First-principles data

| compound | space group | case | theory | remark | result | expt. |
|---|---|---|---|---|---|---|
| PbSiF6 | R-3, No. 148 | - | r2SCAN meta-GGA | - | calculated Eg (direct) 6.94 eV | - |
| orthorhombic TlBr | - | - | r²SCAN+rVV10 | - | enthalpy of formation -0.9 eV per atom | TlBr (Pm-3m): formation enthalpy -172 kJ/mol (298 K) |
| K2PdBi2 | Cmcm, No. 63 | - | r²SCAN+rVV10 | - | ρ_calc 6.00 g/cc; E_hull (compound itself excluded from the hull) -10 meV/atom; atomisation energy per atom 2.73 eV per atom | - |
| zinc-blende ZnS | - | ε_biax = +2.4% in the (001) plane | SevenNet-l3i5 (machine-learned potential) | - | volume per atom 21 Å^3/atom | unstrained ZnS (F-43m): volume 19.84 Å³/atom (diffraction) |
| costibite CoSbS | Pmn21, No. 31 | - | r2SCAN meta-GGA | - | magnetic moment 0.0 μB/atom | - |
| LiH | P42/mnm, No. 136 | temperature: 600, bands: hse06, doping: 20 | r²SCAN's bands fitted to HSE06's (with spin-orbit coupling) | - | HSE06+SOC band gap of the bands used (negative for band overlap) 4.06 eV | - |
| BaBC3N3(CN) | C2/m, No. 12 | - | r2SCAN meta-GGA | - | volume per atom 17 Å^3/atom | - |
| Cu2GeS3 | Cmc21, No. 36 | - | HSE06 hybrid DFT | - | calculated band gap 1.5 eV | Cu2GeS3 (Cc): band gap 1.59 eV (exciton photoluminescence) |
| Cu6TaNbS8 | F-43m, No. 216 | gap: HSE06, wavelength: 589, thickness: 500 | r²SCAN with independent particles and HSE06's gap, where absorption reaches 1 per μm | by direct transitions alone, 0.39 eV above the indirect gap | optical absorption edge taken at α = 1 μm⁻¹ 3.13 eV | - |
| HfTa3Ge | P4/nmm, No. 129 | - | DFT (PBE) | - | volume per atom 19 Å^3/atom | - |
| K2PtBr4 | P4/mmm, No. 123 | ε_biax = +1% in the (001) plane | LAK | - | volume per atom 34 Å^3/atom | - |
| Cd4TeS3 | P-43m, No. 215 | +2.4% uniaxial strain parallel to [111] | r2SCAN meta-GGA | - | volume per atom 28 Å^3/atom | - |
| Be | P63/mmc, No. 194 | - | DFT (PBEsol) | doubtful | dimensionless electron–phonon coupling λel-ph 0.170 | electron–phonon coupling constant 0.24 (empirical value) |
| Sr3SeTe2 | P-6m2, No. 187 | neutral selenium monovacancy, 24-atom cell, μi = μi(pure element) | PET-OMat-S+D3(BJ) (machine-learned potential) | - | formation energy E_f 4.8 eV | - |
| ZrNI | R-3m | - | r²SCAN+rVV10 | - | magnetic moment 0.0 μB/atom | - |
| Pd5Pt2Pb | P4/mmm | - | DFT (PBE) | - | ρ_calc 14.38 g/cc; E_hull (compound itself excluded from the hull) 38 meV/atom; atomisation energy per atom 4.19 eV per atom; total DOS at the Fermi energy 1.19 per eV per atom | - |
| AgMg2InTe4 | I-42m, No. 121 | - | r2SCAN meta-GGA | - | volume per atom 34 Å^3/atom | - |
| BiOF | Pnma, No. 62 | - | HSE06 hybrid DFT | - | magnetic moment 0.0 μB/atom | - |
| CuGaSi2P4 | I-42m, No. 121 | - | r2SCAN meta-GGA | - | magnetic moment 0.0 μB/atom | - |
| TiMnPd2 | I4/mmm, No. 139 | - | r2SCAN meta-GGA | - | ρ_calc 8.72 g/cc; E_hull (compound itself excluded from the hull) 17 meV/atom; atomisation energy per atom 4.56 eV per atom; total DOS at the Fermi energy 0.41 per eV per atom | - |
| Ga2PSb | P3m1, No. 156 | using the In2PSb cell parameters | DFT (PBEsol) | - | average DOS within approximately ±0.2 eV of the Fermi level 0.096 states/eV per atom | - |
| Mg2GaTe2I3 | P3m1, No. 156 | - | r²SCAN+rVV10 | - | volume per atom 33 Å^3/atom | - |
| Ga-doped Ge with a doping level of 10^19.92 cm⁻³ and a growth temperature of 800 °C | - | - | HSE (25% exact exchange in Si, 33% in Ge) defect energies with mass action | an upper limit | log₁₀(compensating charge density/cm⁻³) 12 | - |
| VFeP | Pnma, No. 62 | - | r2SCAN meta-GGA | - | transport spin polarisation Pt (negative for minority spin) 0.0 %; ωp,min over all directions 0.66 eV; plasma frequency maximized over polarization directions 0.78 eV; ρλ product 109.2 10⁻¹⁶ Ω m²; resistivity × electron MFP, best axis 94.9 10⁻¹⁶ Ω m²; (ρλ)_max (worst axis) 125.0 10⁻¹⁶ Ω m² | - |
| GaScN2 | R-3m, No. 166 | - | PET-MAD-S 1.6 (machine-learned potential) | - | G_Hill 132.0 GPa; E_Hill 332.1 GPa; elastic modulus C11 444.6 GPa; elastic modulus C12 144.8 GPa; elastic modulus C13 103.0 GPa; elastic modulus C33 470.2 GPa | - |
| wurtzite ZnTe | P63mc, No. 186 | - | PET-OMat-S+D3(BJ) (machine-learned potential) | - | frequency of the lowest Γ-point optical mode (negative values denote imaginary frequencies) 32.12 cm^-1 | - |
| Cs2ZnVF6 | Fm-3m, No. 225 | - | r²SCAN+U | the magnetic order is undecided | magnetic moment 0.3 μB/atom | - |
| TiSiC2 | R3m, No. 160 | ε_biax = -0.75% in the (0001) plane | HSEsol | - | calculated lowest direct band-gap energy E_dir 2.175 eV | - |
| Zr4I5Br3 | Pm, No. 6 | - | HSEsol | - | volume per atom 31 Å^3/atom | - |
| zinc-blende ZnO | - | - | PET-OMAD-S+D3(BJ) (machine-learned potential) | - | volume per atom 12 Å^3/atom | ZnO (P63mc): volume 11.80 Å³/atom (diffraction) |
| C15 YFe2 | Fd-3m, No. 227 | - | r2SCAN meta-GGA | - | enthalpy of formation 0.0 eV per atom | - |
| YSc2InN4 | Cmmm | - | DFT (PBEsol) | doubtful | ⟨ε∞⟩ 10.35; directionally averaged long-wavelength refractive index 3.218 | - |